Computed values

* Rb2MnF5 (space group P4/mmm), on the lattice of Cs2MnF5: HSE calculated band gap 3.2 eV
* monoclinic Pb2WO5 (space group C2/m): r2SCAN+rVV10 calculated band gap 3.2 eV [experiment: optical gap 3.9 eV (at an unstated temperature, by ultraviolet and visible reflectance, on a powder)]
* trigonal CaCO3 (space group P321): HSE calculated band gap 7.0 eV
* monoclinic Ca4LaO(BO3)3 (space group Cm): GW (G0W0@r2SCAN) calculated band gap 7.2 eV
* monoclinic Cu2GeS3, [001] axis strained by +1.6%, remaining dimensions unchanged: GGA-PBEsol (remark: doubtful: the gap is so narrow that the bands may be crossed or inverted) calculated band gap 0.1 eV [experiment: unstrained Cu2GeS3 (Cc): band gap 1.59 eV (exciton photoluminescence)]
* cubic MgGa (space group Pm-3m): HISS calculated band gap 0.0 eV
* Sr3U2N6 (space group C2/m): DD-r2SCANH with spin-orbit coupling calculated band gap 2.3 eV
* Ca3Ge0.905Sn0.095O (space group Pm-3m), substitutionally disordered alloy: HSE calculated band gap 0.5 eV
* monoclinic C6H8CuIN2 (space group P21/c): HSE calculated band gap 1.8 eV
* tetragonal BaGaAlS4 (space group P4/nbm): r2SCAN+rVV10 calculated band gap 3.2 eV
* tetragonal Al7P2As2Sb3 (space group I-4m2): HSE calculated band gap 1.5 eV
* trigonal Sc3Ru2Pt (space group P-3m1): r²SCAN calculated band gap 0.0 eV
* trigonal ZrSnPtS6 (space group P3m1), sheared by +2.25% between the [11-20] and [1-100] axes: rVV10 calculated band gap 0.5 eV
* Ti3IrRh2 (space group P4/mmm): HSE calculated band gap 0.0 eV
* tetragonal CdThV2O8 (space group I-4m2): HSE calculated band gap 4.6 eV
* triclinic Na6AuF12 (space group P-1): HSE calculated band gap 2.4 eV
* monoclinic Mn2Nb3VO12 (space group Pc): HSE calculated band gap 2.1 eV
* hexagonal SrMgCu2 (space group P63/mmc): r²SCAN calculated band gap 0.0 eV
* tetragonal CaZrV2O8 (space group I-4m2): HSE calculated band gap 4.0 eV
* tetragonal Y3AuZn2 (space group P4/mmm): r²SCAN calculated band gap 0.0 eV
* orthorhombic BaZnF4 (space group Cmc21): r2SCAN+D4 calculated band gap 5.5 eV
* cubic BN (space group F-43m), -2% (111) biaxial strain: PBE0 calculated band gap 6.6 eV [experiment: unstrained BN (cubic, F-43m): band gap 6.4 eV]
* hexagonal SrSn3O4 (space group P-62c): HSE calculated band gap 2.4 eV
* monoclinic Li2In2GeSe6 (space group Cc), using the r2SCAN-rVV10 relaxed structure: LC-ωPBE calculated band gap 6.8 eV [experiment: band gap 2.3 eV]
* tetragonal BiRhRuO6 (space group P42nm): HSE calculated band gap 0.8 eV
* GaAl4As5 (space group R3m): HSE calculated band gap 2.1 eV
* YSb3Se6 (space group P21/m): HSE calculated band gap 1.2 eV
* orthorhombic Mg3Mo2O9 (space group Pnma): r²SCAN calculated band gap 3.9 eV
* monoclinic Ba2SiO4 (space group P21/m): HSE calculated band gap 6.1 eV
* cubic ordered In0.125Ga0.875As (space group F-43m): HSE calculated band gap 1.1 eV
* orthorhombic Zn2NiO4 (space group Imma): HSE calculated band gap 0.8 eV
* C7H8N4S (space group P21), -2% biaxial strain in the (001) plane: HSE06+D3 calculated band gap 3.7 eV